Simulation summary

| formula | space group | case | experiment | theory | calculated band gap [eV] |
|---|---|---|---|---|---|
| SrRh2(SeO3)4 | P2/m | - | - | r2SCAN | 1.72 |
| Hf6Zr2C4N | C2/m | - | - | HSE06 | 0.00 |
| Co2Ni5Pd | Pbam | - | - | r2SCAN | 0.00 |
| A-type lanthanum(III) oxide | - | +1.5% shear deformation between [1-100] and [0001] | unstrained La2O3 (P-3m1): band gap 5.34 eV (optical spectra) | PBEsol+D3(BJ) | 3.76 |